Computed values

compound & symmetry & case & functional & remark & result & experiment \\
\hline
LuAuGe & P63mc, hexagonal & biaxially strained by +4.5% in the (0001) plane & DFT-PBEsol & - & strain perpendicular to the (0001) plane -2.959 % & - \\
TaVN & P4/nmm, tetragonal & - & DFT-r2SCAN & - & bulk modulus B_0 297 GPa & - \\
AlB2-type TaB2 & P6/mmm & at 3 GPa & DFT-PBEsol & - & a-axis length 3.079 angstrom; lattice parameter c 3.276 angstrom; ρ 12.50 g/cm³; mean nearest-neighbour (NN) spacing 1.991 angstrom; shortest B–neighbor distance in the first coordination shell 1.778 angstrom; maximum distance from B to its first-shell neighbors 1.778 angstrom & TaB2 (P6/mmm) at ambient pressure: density 12.6 g/cm³ (298 K); TaB2 (hexagonal, P6/mmm) at ambient pressure: a = 3.1, c = 3.3 Å \\
BaNb2V2O11 & R-3m & - & DFT-r2SCAN & - & ρ 3.96 g/cm³; formation energy with respect to competing phases -19 meV atom⁻¹; cohesive energy of the solid 6.35 eV atom⁻¹ & - \\
Rb3VO(CO3)(O2)2 & Cm, monoclinic & - & DFT-r2SCAN & - & ρ 3.45 g/cm³; formation energy with respect to competing phases 51 meV atom⁻¹; cohesive energy of the solid 4.67 eV atom⁻¹ & - \\
Zr3HfO8 & Pmm2 & +2% uniaxial strain along [001] & HSE06@PBE & - & calculated smallest direct gap 6.310 eV & - \\
AgTi & I41/amd, tetragonal & - & DFT-PBE & - & net magnetization 0.70 μ_B/atom & - \\
Na3CrO4(O2)2 & P2, monoclinic & - & DFT-PBE & - & ρ 2.08 g/cm³; formation energy with respect to competing phases 36 meV atom⁻¹; cohesive energy of the solid 4.01 eV atom⁻¹; N(E_F) 0.20 per eV per atom & - \\
InGa3N3As & P3m1 & - & PBE+D3 & - & electronic density of states near the Fermi level (within about 0.2 eV) 0.118 states/eV per atom & - \\
antiperovskite Ca3NSb & - & uniaxial strain ∥ [001]: -0.8% & DFT (LDA) & - & total energy per atom referenced to zero strain 0.669 meV atom⁻¹; stress along the uniaxial loading direction (positive for tension) -1.155 GPa & - \\
r-boron monosulfide & - & - & DFT-r2SCAN & - & bulk modulus B_0 45 GPa & bulk modulus 42.2 GPa (rhombohedral r-BS, powder, 300 K, synchrotron X-ray diffraction in diamond anvil cell) \\
KNi2NbO6 & P312 & - & DFT-HSE06 & - & calculated minimum direct band gap 2.82 eV & - \\
corundum-type cobalt(III) oxide & - & - & DFT-r2SCAN & without LO-TO splitting & maximum zone-center phonon frequency (no LO-TO splitting) 691 cm^-1 & - \\
Cs2TiP2 & Ibam, orthorhombic & - & DFT-r2SCAN & - & formation energy -0.83 eV atom⁻¹ & - \\
YMgPd & P-62m & - & DFT-r2SCAN & - & ρ 5.61 g/cm³; formation energy with respect to competing phases -18 meV atom⁻¹; cohesive energy of the solid 4.00 eV atom⁻¹; N(E_F) 0.83 per eV per atom & - \\
SiMe(C(F)(F)C(F)(F)F)F(NMe2), 100 °C & - & - & PySCF (B3LYP, small basis) & - & oxide-surface transition-state energy 0.36 eV; reaction energy (oxide surface) -0.54 eV; log₁₀(selectivity for oxide) 8.79 & - \\